Simulation summary

NaLi2P [Fm-3m] / PBEsol / volume per atom 14.9 A^3/atom
AgPbICl₂ [P2₁/m, #11] / r²SCAN+rVV10 / m*_e (∥ layers) 0.65 m₀ / conduction-band density-of-states effective mass 0.85 m₀ / effective density of states in the conduction band at 300 K 2e+19 cm^-3 / splitting between the lowest and second-lowest conduction bands 0.38 eV / effective mass of holes 0.80 m₀ / in-plane m_h* 0.64 m₀
Ag₇ScF₁₂ [R-3, #148] / HSE06 / calculated bandgap E_g for a single spin orientation 3.40 eV
Rb2PbCeSe4 [P2/m] / r²SCAN+rVV10 / conduction-band effective mass 20.00 m₀
largely disordered PbRh on an a-HfO₂ substrate, interfacial oxygen 2 nm⁻² / r²SCAN with HSE06 band edges (remark: a learned potential made the glass; doubtful) / p-SBH 2.909 eV
Cs₂PbHgCl₆ [P4/mmm, #123], P4/mmm configuration, 67% heteroatomic pairs / PBEsol+D3 (remark: doubtful: it includes the strain energy of another functional's geometry) / energy per atom referenced to the Fm-3m atomic arrangement 8.983 meV/atom
Zr₃Pd₄Sb₄ [I-42m, #121] / r2SCAN / volume per atom 22.9 A^3/atom
InP₀.₆₈₇₅As₀.₃₁₂₅/Ga₀.₁₂₅In₀.₈₇₅P heterojunction on InP(001) / HSE06 with spin–orbit coupling / conduction band offset ΔE_c (positive if lower in InP0.6875As0.3125) 0.160 eV / valence band offset ΔE_v (positive if lower in Ga0.125In0.875P) 0.165 eV / calculated band gap E_g of InP0.6875As0.3125 1.020 eV / calculated band gap E_g of Ga0.125In0.875P 1.345 eV
AgGa₃Sb₂Te₂ [P-4m2, #115], temperature: 300 / r²SCAN+rVV10 / largest principal value of the r2SCAN BTE lattice thermal conductivity tensor at 300 K 3.72 W/m·K / average lattice thermal conductivity κ_L at 300 K without isotope scattering (Boltzmann transport equation, r2SCAN) 2.98 W/m·K / 4-phonon to total scattering rate ratio for heat-carrying modes (phonon BTE, r2SCAN, 300 K) 26.6 % / cutoff MFP giving half of the total lattice thermal conductivity at 300 K by the BTE with the r2SCAN meta-GGA 19.9 nm / κ_L along a at 300 K (BTE, r2SCAN) 3.72 W/m·K / r2SCAN lattice thermal conductivity κ_L in the b direction at 300 K from the phonon Boltzmann equation 3.72 W/m·K
MgVO₃ [Cmcm, #63] / mTASK / calculated VBM–CBM gap 2.28 eV
ZrPdSb [Pnma] / r2SCAN / volume per atom 19.7 A^3/atom [measured: volume = 19.17 Å³/atom (diffraction)]
Ti₇Mn₂ [C2/m, #12], -0.8% (001) biaxial strain / r2SCAN / unit-cell edge length a 9.995 Å / cell length b 3.016 Å / unit cell dimension c 9.652 Å / D_calc 5.367 g/cm³ / average nearest-neighbour interatomic distance 2.516 Å / shortest Ti–neighbor distance in the first coordination shell 2.457 Å
Cd5TeS4 [I-4m2], Te on Cd's site, site 2a at 0 0 0 / r²SCAN+rVV10 with HSE06 band edges (remark: further charges may be stable) / number of unpaired electrons per defect of charge +1 1 / number of unpaired electrons per defect of charge 0 0.00 / number of unpaired electrons per defect of charge -1 1
PrV₂O₆(IO₃) [Pbcm, #57], for T = 600 K / r2SCAN / median group velocity v_g of the heat carriers in the most thermally resistive direction 1.8 km/s / median lifetime of phonons carrying heat along the worst-conducting direction 3.6 ps
ordered TaGa₂.₅Al₀.₅ [P2₁, #4] / r2SCAN / shear modulus μ 100 GPa / elastic modulus (E) 243 GPa
BaPd₃Ag₂(20-21) surface [P6/mmm, #191] / r2SCAN / surface energy σ 1.07 J/m2
4H-SiC channel with an a-Si₀.₈Al₀.₂O₁.₉ dielectric / dielectric-dependent PBE0 (remark: a learned potential made the glass) / calculated band gap of the dielectric 8.98 eV
C₁₄H₁₄CdCl₂N₂O₄ [P-1, #2] / r²SCAN+rVV10 / minimum hydrogen–oxygen bond distance d_min 1.01 Å / minimum nitrogen–hydrogen bond distance d_min 1.02 Å / minimum hydrogen–carbon bond distance d_min 1.08 Å / minimum carbon–oxygen bond distance d_min 1.24 Å / C–C nearest-neighbor distance 1.38 Å / minimum nitrogen–cadmium bond distance d_min 2.37 Å
Ca₃Ir(CN)₃ [P6₃/m, #176], p-type carriers / HSE06 with spin–orbit coupling / max. power factor/τ (T = 300 K) 25 ×10¹⁰ W/(m K² s) / max. power factor/τ (T = 600 K) 28 ×10¹⁰ W/(m K² s) / max. power factor/τ (T = 900 K) 25 ×10¹⁰ W/(m K² s)
alpha-CaF₂, vacancy–H complex (V(Ca)–Hᵢ) / PBE0 (remark: the host may rearrange around v_Ca–H_i(+1); the host may rearrange around v_Ca(0)) / complex binding energy (V(Ca)⁰ + Hᵢ⁺ ⇌ (V(Ca)-Hᵢ)⁺, positive = bound) 1.35 eV
PdAg₂Zn₃ [Cmmm, #65] / r2SCAN / CIELAB lightness L* 95 / CIELAB a* (+ red, − green) -10 / color parameter b* 42 / CIELAB chroma 43
BaSrSeS [R3m] / r²SCAN+rVV10 / E_f -2.41 eV per atom
Fe₂CoGe(001) surface [Pmmn, #59] / RPBE / E_ad of O using RPBE 0.23 eV / E_ad of C using RPBE 2.15 eV / carbon adsorption energy minus oxygen adsorption energy calculated with the RPBE functional 1.92 eV
Hf₄NiC₂ [Cmcm, #63] / r2SCAN / interband ε_2 at 0.5 eV 36 / interband ε_2 at 0.75 eV 39 / interband ε_2 at 1 eV 27 / interband ε_2 at 1.25 eV 25 / interband ε_2 at 1.5 eV 22 / interband ε_2 at 2 eV 14
TlGdS₂ [P6₃/mmc, #194] / r²SCAN+rVV10 / minimum gadolinium–sulfur bond distance d_min 2.77 Å / minimum thallium–sulfur bond distance d_min 3.22 Å
BaP₄Te₂ [Pnma, #62], H in an interstitial position (Hᵢ) / r²SCAN+rVV10 with HSE06 band edges (remark: further charges may be stable) / ZPL (h⁺ capture at q = -1) 0.94 eV / reorganisation energy λ for hole capture by a centre of charge -1 0.31 eV / PL band maximum ħω_max for radiative capture of a VBM hole in charge state -1 0.63 eV / spectral width of the emission at T = 300 K (h⁺ capture, initial q = -1) 0.35 eV
Na₂InNpCl₆ [R3, #146] / r²SCAN+U / number of electrons in occupied 5s states per In atom 1.9 / centroid of the occupied In 5s PDOS (E_VBM = 0) -2.41 eV / number of electrons in occupied 5p states per In atom 0.7 / number of electrons in occupied 6d states per Np atom 1.6 / number of electrons in occupied 5f states per Np atom 4.2 / centroid of the occupied Np 5f PDOS (E_VBM = 0) -0.28 eV
KLaO₂(10-14)/CaS(100) junction / r²SCAN+rVV10 with HSE06 band edges / valence band offset ΔE_v (positive if lower in CaS) -0.0220 eV / conduction band offset ΔE_c (positive if lower in CaS) 1.71 eV
TiAl3-type Pd₃In, at 5 GPa / SCAN / volume per atom 15.4 A^3/atom
rock salt SrSe, H in an interstitial position (Hᵢ) / r²SCAN+rVV10 with HSE06 band edges / zero-phonon transition energy for electron capture by the q = 0 defect 1.67 eV / reorganisation energy λ for electron capture by a centre of charge 0 0.78 eV / avg. phonon energy (e⁻ capture at q = 0) 18 meV / lower limit of the Huang-Rhys parameter for electron capture at q = 0 43.8 / classical electron capture barrier for charge state 0 0.26 eV / emission maximum assuming radiative electron capture by a center of charge 0 0.89 eV
Ca₂ZnAs₂ [Cmc2₁, #36] / r2SCAN / number of electrons in occupied 3d states per Zn atom 10 / centroid of the occupied Zn 3d PDOS (E_VBM = 0) -7.16 eV / number of electrons in occupied 4s states per As atom 1.8 / centroid of the occupied As 4s PDOS (E_VBM = 0) -10.37 eV / number of electrons in occupied 4p states per As atom 4.9 / centroid of the occupied As 4p PDOS (E_VBM = 0) -1.98 eV
P2/c GdTaO4(001) on Fd-3m Si(110) / r²SCAN+rVV10 with HSE06 band edges (remark: 4f levels left out) / valence band offset ΔE_v (positive if lower in Si) -3.47 eV / conduction band offset ΔE_c (positive if lower in Si) 1.01 eV